Calculated properties

Compound & Space group & Case & Functional & Remark & Result & measured \\
\hline
LaPdAs & P-6m2 & - & SOGGA & - & heat of formation -1.24 eV per atom & - \\
tetragonal Cu$_{2}$InAlSe$_{4}$ & I-4 & - & DFT (r2SCAN) & - & aa component of the lattice thermal conductivity tensor at 300 K (BTE with r2SCAN force constants) 5.07 W/m-K; b-axis lattice thermal conductivity at 300 K from the Boltzmann transport equation with r2SCAN 5.07 W/m-K; κ$_{ph}$ ∥ c (300 K, BTE, r2SCAN) 5.28 W/m-K; cutoff MFP giving half of the total lattice thermal conductivity at 300 K by the BTE with the r2SCAN meta-GGA 170.4 nm; lattice contribution to the thermal conductivity at 300 K (directional average, single isotope per element, r2SCAN + BTE) 5.17 W/m-K; four-phonon (4ph) share of scattering among the phonons responsible for heat transport at 300 K from the Peierls–Boltzmann equation in r2SCAN 15.3 % & - \\
orthorhombic Ba$_{2}$MgBiSb & Cmc2$_{1}$ & - & DFT (r2SCAN) & - & NLO coefficient d$_{powder}$ 12.1 pm/V; largest nonlinear optical coefficient d with fundamental and second harmonic polarised in the same direction 20.9 pm/V; Miller coefficient 0.021 pm/V & - \\
VSiSb & P4/nmm & Zr substituting for V, 1 in 8 & DFT (r2SCAN) & - & a 3.570 Å; unit-cell parameter c 7.942 Å; mean dopant–neighbour distance over the 9 closest atoms 2.793 Å; relative variation of the volume per atom 3.350 % & - \\
thiourea (thiocarbamide) phase VI & - & at 2 GPa & DD-r2SCANH & - & computed minimum direct band gap 5.658 eV & - \\
cubic CdS (110)/cubic Ge (110) & - & - & r2SCAN+rVV10 with HSE06 band edges & - & valence band offset (film relative to the substrate) -1.90 eV; conduction band offset (film relative to the substrate) -0.465 eV & the interface of Ge with CdS: valence band offset 1.75 eV (Ge's edge is the higher, amorphous Ge on cleaved CdS, photoemission), conduction band offset 0 eV (in size, amorphous Ge on cleaved CdS, photoemission) \\
monoclinic Zn$_{2}$HfO$_{4}$ & C2/m & (010)-plane biaxial strain: +0.5% & MACE-MPA-0+D3(BJ) (machine-learned potential) & - & lowest ω$_{opt}$(Γ) (< 0 if imaginary) 86.46 cm^-1 & - \\
monoclinic hafnium trisulphide & P2$_{1}$/m & -4.5% uniaxial strain parallel to [010] & DD-PBE0 & - & computed E$_{gap}$ 1.29 eV & unstrained HfS3 (monoclinic P2_1/m, P21/m): band gap 2.45 eV (single crystal, UV-VIS absorption) \\
tetragonal K$_{2}$MgSnS$_{4}$ & I-4 & - & r2SCAN+rVV10 & - & computed minimum direct band gap 3.00 eV; computed band-gap energy (incl. SOC) 3.00 eV & - \\
TiSi deposited on GaP (110) & - & - & DFT (r2SCAN) & - & interfacial energy γ 1.15 J/m² & - \\
hexagonal Ca$_{6}$GaN$_{5}$ & P6$_{3}$/mcm & Fe$_\text{Ga}$, growth conditions most conducive to defect formation & r2SCAN with HSE06 band edges & further charges may be stable & defect formation energy ΔH$_{D}$,q (q = +2, E$_{F}$ = E$_{V}$) -1.66 eV; defect formation energy ΔH$_{D}$,q (q = +1, E$_{F}$ = E$_{V}$) -1.56 eV & - \\
orthorhombic barium dioxide & Cmce & holes & r2SCAN + SOC & The holes are so heavy that they may hop rather than move in bands, which the calculation assumes & thermopower S with 1e+18 carriers/cm³ at 900 K 809 μV K⁻¹; thermopower S with 1e+19 carriers/cm³ at 900 K 611 μV K⁻¹; thermopower S with 1e+20 carriers/cm³ at 900 K 413 μV K⁻¹; thermopower S with 1e+21 carriers/cm³ at 900 K 216 μV K⁻¹ & - \\
monoclinic ZnIn$_{2}$Se$_{2}$S$_{2}$ & C2 & calculated at 300 K & r2SCAN+rVV10 & - & lattice thermal conductivity along the a axis 6.3 W/m-K; b-axis lattice thermal conductivity 6.1 W/m-K; lattice thermal conductivity κ$_{l}$ in the c direction 5.8 W/m-K & - \\
PdSi deposited on Si (111), with Pt segregated at the interface & - & - & r2SCAN with HSE06 band edges & this method failed its lab check & Φ$_{Bn}$ 0.62 eV; Φ$_{Bp}$ 0.50 eV & - \\
CuAu-ordered copper aluminum sulfide & - & - & GW (G₀W₀@r2SCAN) & - & QP weight at the VBM 0.72; Z$_{CBM}$ 0.80 & - \\
B2 cobalt monoaluminide & - & Cd$_\text{Al}$, 1 of 16 replaced & r2SCAN+SOC & - & average DOS within approximately ±0.4 eV of the Fermi level 0.401 states/eV per atom & - \\
TlHgCl3 & Pnma & - & r2SCAN+rVV10 & - & B/G 2.35; longitudinal elastic wave velocity (v$_{l}$) 2.26 km s⁻¹; transverse wave speed c$_{T}$ 1.18 km s⁻¹; average sound velocity 1.32 km s⁻¹; T$_{Debye}$ 131 K; theoretical minimum κ$_{L}$ 0.29 W/m-K & - \\
Cs3Mg2CdF9 & P-3m1 & - & hybrid DFT (HSE06) & - & computed E$_{gap}$ 7.40 eV & - \\
tetragonal Ga$_{3}$Ge & P4/mmm & - & DFT (r2SCAN) & - & hyperbolic bandwidth 0.00 eV; avg. Im ε$_{inter}$ for λ from 800 to 2500 nm 51 & - \\
cubic Zr$_{3}$AlC$_{4}$ & Pm-3m & - & DFT (r2SCAN) & - & B$_{0}$ 213 GPa & - \\
rhombohedral sodium metagallate & R-3m & - & hybrid DFT (HSE06) & - & lowest ω$_{opt}$(Γ) (< 0 if imaginary) 170.8 cm^-1 & - \\
C2/c Ta2O5(100) on R-3 MgTiO3(01-12) & - & - & r2SCAN+rVV10 with HSE06 band edges & - & valence band offset (film relative to the substrate) 0.65 eV; conduction band offset (film relative to the substrate) 0.07 eV & - \\
monoclinic SrNa$_{2}$SeS & C2/m & - & SevenNet-0 (machine-learned potential) & - & average volume per atom 26.7 Å³ per atom & - \\
hexagonal CaHSBr & P6$_{3}$mc & (11-20) slab, 6.5 Å thick film & hybrid DFT (HSE06) & - & valence band maximum below the vacuum level 6.68 eV & - \\
CaAlSiN3 & P21 & at 300 K & DFT (r2SCAN) & - & phonon thermal conductivity (κ$_{ph}$) 22 W/m-K; isotopically pure lattice thermal conductivity 22 W/m-K; lattice thermal conductivity at a grain size of 100 nm 9.1 W/m-K; thermal diffusivity α (lattice only) 9.5 mm²/s; volumetric heat capacity at constant volume 2.27 MJ/(m³ K); anharmonic phonon linewidth as a percentage of phonon frequency (weighted by heat capacity) 0.84 & - \\
tetragonal Y$_{5}$P$_{4}$S & I4/m & - & DFT (r2SCAN) & - & avg. Im ε$_{inter}$ for λ from 800 to 2500 nm 0.57 & - \\
tetragonal Ta$_{2}$NiIr & I4/mmm & - & DFT (r2SCAN) & - & heat of formation -0.41 eV per atom & - \\
MgHgSi2As4 & I-4 & - & hybrid DFT (HSE06) & - & computed E$_{gap}$ 1.49 eV & - \\
triclinic Sc$_{2}$SiO$_{4}$(CO$_{3}$) & P-1 & holes & r2SCAN + SOC & The holes are so heavy that they may hop rather than move in bands, which the calculation assumes & thermopower S with 1e+18 carriers/cm³ at 300 K 735 μV K⁻¹; thermopower S with 1e+19 carriers/cm³ at 300 K 537 μV K⁻¹; thermopower S with 1e+20 carriers/cm³ at 300 K 340 μV K⁻¹; thermopower S with 1e+21 carriers/cm³ at 300 K 152 μV K⁻¹ & - \\
orthorhombic Na$_{2}$AuBi & Cmcm & - & r2SCAN+rVV10 & - & 5d-projected electron count per Au site in the occupied bands 9.8; DOS-weighted average of E − E$_{VBM}$ over occupied Au 5d states -4.02 eV; 6s-projected electron count per Bi site in the occupied bands 1.8; DOS-weighted average of E − E$_{VBM}$ over occupied Bi 6s states -10.67 eV; 6p-projected electron count per Bi site in the occupied bands 4.2; DOS-weighted average of E − E$_{VBM}$ over occupied Bi 6p states -1.87 eV & - \\
MgZnSSe & Pmm2 & - & DFT-PBEsol & - & lowest ω$_{opt}$(Γ) (< 0 if imaginary) 77.03 cm^-1; Tr(κ$_{L}$)/3 at 300 K 13.58 W/m-K; mean phonon thermal conductivity κ$_{ph}$ at 300 K, excluding phonon-isotope scattering 14.30 W/m-K & - \\
monoclinic Na$_{2}$LiIrO$_{4}$ & P2/m & - & hybrid DFT (HSE06) & - & size of the largest magnetic moment inside any iridium atomic sphere 0.82 μ_B; size of the largest magnetic moment inside any oxygen atomic sphere 0.32 μ_B & - \\